Computed values

hexagonal LuCuSi (P63mc), +2% biaxial strain in the (0001) plane / mTASK / computed energy band gap 0.00 eV
cubic Nb2VMo (F-43m) / DFT-HSE06 / computed energy band gap 0.00 eV
FrCm2Cl8 (Cmmm) / DFT-HSE06 / computed energy band gap 0.00 eV
trigonal Pb2SnSe2Te (P-3m1), +1.5% biaxial strain in the (10-10) plane / HISS / computed energy band gap 0.49 eV
TaCrC (P3m1) / DFT-HSE06 / computed energy band gap 0.00 eV
Mg2Al2Te2Se3 (P-3m1) / DFT-HSE06 / computed energy band gap 2.58 eV
Sr2Pt4Ge3Sb (P-4m2) / DFT-r2SCAN / computed energy band gap 0.00 eV
SiCl2 (Pnma) / r2SCAN+D3(BJ)-ATM / computed energy band gap 2.14 eV
monoclinic KCu2H3Se2O10 (C2/m) / DFT-r2SCAN / computed energy band gap 1.08 eV
orthorhombic Sr2TiMoO6 (Pmmm) / DFT-HSE06 / computed energy band gap 0.00 eV
CsYSnTe3 (P21/m) / DFT-HSE06 / computed energy band gap 1.37 eV
monoclinic Pb2HgO2(SO4) (C2) / DFT-HSE06 / computed energy band gap 3.88 eV
tetragonal Na2CuPS4 (I-42m) / DFT-HSE06 / computed energy band gap 2.70 eV
orthorhombic MgSeO3 (magnesium selenite) (Pnma) / GW (G0W0 from r2SCAN) / computed energy band gap 6.79 eV
monoclinic BaIr2SnSb (P21/m) / DFT-r2SCAN / computed energy band gap 0.00 eV
monoclinic BaZrV2O8 (C2/m) / DFT-HSE06 / computed energy band gap 4.55 eV
tetragonal LaRhPN (P4/nmm) / DFT-HSE06 / computed energy band gap 0.00 eV
cubic InSnBi (P-43m), on the lattice of AuSnBi / DFT-HSE06 / computed energy band gap 0.00 eV
cubic Ba2GaSbO6 (Fm-3m) / SCAN / computed energy band gap 1.00 eV
ZnCd2 (Fm-3m), on the lattice of ZnSn2 / DFT-HSE06 / computed energy band gap 0.00 eV
monoclinic CoPdNi4 (C2/m), +3% uniaxial strain along [100] / DFT-PBEsol / computed energy band gap 0.00 eV
Sr3ZnO4 (Amm2) / DD-r2SCANH / computed energy band gap 4.33 eV
Cs3O4F (I4/mmm), at 8 GPa / DFT (LDA) / computed energy band gap 0.00 eV
BeCdGe2P4 (I-4) / DFT-HSE06 / computed energy band gap 1.72 eV
rhombohedral NaYTe2 (R-3m) / DFT-HSE06 / computed energy band gap 1.84 eV
orthorhombic ordered Mg0.2Cd0.2Zn0.6Se (Imm2) / rSCAN / computed energy band gap 1.71 eV
tetragonal BeAm2Si2O7 (P-421m) / DFT-HSE06 / computed energy band gap 1.50 eV
ottemannite (tin sesquisulfide), +1.5% uniaxial strain along [010], other dimensions held / PBEsol0 / computed energy band gap 1.94 eV [experiment: unstrained Sn2S3 (Pnma): band gap 1.1 eV]
hexagonal KPb2(CO3)2F (P63/mmc) / r2SCAN+rVV10 / computed energy band gap 3.69 eV [experiment: band gap 3.9 eV (UV-vis absorption edge)]
double perovskite Ba2YSbO6 (Fm-3m), +6.75% shear strain between [110] and [001] / r2SCAN0 / computed energy band gap 6.92 eV
hexagonal La3IrIn5 (P-62m) / DFT-r2SCAN / computed energy band gap 0.00 eV
triclinic ordered In0.5Ga1.5SSe2 (P1) / DFT-HSE06 / computed energy band gap 2.20 eV